Calculated properties

According to r2SCAN+rVV10, K3U2VTe6 [No. 12] has a VBM offset between the two spin channels of 0.96 eV and a conduction band edge splitting ΔE_c between spin channels of 0.86 eV.
According to r²SCAN, the (110) surface of Mg6Pd3Sn [C2/c] has a γ_surf of 0.99 J/m².
At the r²SCAN level, Ni7Rh [No. 225] shows a L* of 87, a color coordinate a* of -1, a CIE 1976 b* coordinate of -2 and a CIELAB chroma C* of 2.
At the r²SCAN level, a neutral platinum vacancy (V(Pt)) in L10 iron platinum [No. 123] (Pt-rich regime) shows a formation enthalpy of 2.20 eV.
In experiments on Sr3SiO (Pnma), the band gap is 0.84 eV (powder, diffuse reflectance) and the optical gap is 0.84 eV (from a Tauc plot for a direct gap, at room temperature, by diffuse reflectance, on a pressed powder). According to HSE, cubic inverse perovskite Sr3SiO has a calculated minimum vertical gap between the valence and conduction bands of 0.25 eV, a bandgap calculated with spin–orbit coupling (SOC) of 0.23 eV and a calculated direct gap E_g,dir with spin-orbit coupling included of 0.23 eV.
At the HSE level, a neutral gallium vacancy (V(Ga)) in ZrIn2Ga [No. 123] (32-atom host supercell, chemical potentials taken from the elemental phases) (remark: doubtful: it includes the strain energy of another functional's geometry) shows a formation enthalpy of 0.83 eV.
According to HSE, La2PdO2 [I4/mmm] has a calculated VBM–CBM gap of 0.30 eV.
According to r²SCAN, Ta6Bi2P [No. 189] has a V/N of 18.8 Å^3/atom.
According to MS2, Ge3Si4C3 [No. 160] (remark: doubtful: it includes the strain energy of another functional's geometry) has a ΔH_f of 0.44 eV/atom.
According to OFR2, Mn3Ni [No. 221] has a density ρ of 8.47 g cm⁻³ and a DOS(E_F) of 0.66 per eV per atom.
According to r²SCAN, the (101) face of YbSi3 [No. 139] has a γ_surf of 1.07 J/m².
According to r²SCAN, the (11-20) face of Sr3Ca3RhPd2 [No. 189] has a γ_surf of 0.55 J/m².
According to r2SCAN shifted to the HSE06 gap, aluminium oxyfluoride [No. 14] has a refractive index n (λ → ∞) of 1.51, an ε_∞ of 2.29, a n(589 nm) of 1.52, a Δn(λ → ∞) of 0.019, a birefringence (λ = 589 nm) of 0.020 and a V-number of 93.
According to r²SCAN, the (001) surface of Cr4AlTe8 [F-43m] (5.5 Å film) has an average DOS within approximately ±0.2 eV of the Fermi level of 0.390 states/eV per atom, a spin polarization near E_F of 94.46 % and a largest on-site spin moment of 3.309 Bohr magnetons.
According to PET-MAD-S 1.6 (machine-learned potential), Li2GaF5 [No. 123] (remark: doubtful: the cell is unstable against strain in DFT) has an elastic stiffness coefficient c11 of 73.38 GPa, an elastic stiffness coefficient c12 of 4.29 GPa, an elastic stiffness coefficient c13 of 7.87 GPa, an elastic stiffness coefficient c33 of 170.7 GPa and an elastic stiffness coefficient c44 of -83.38 GPa.
At the HSE level, RbLuCuS3 [No. 63] shows a calculated VBM–CBM gap of 0.43 eV.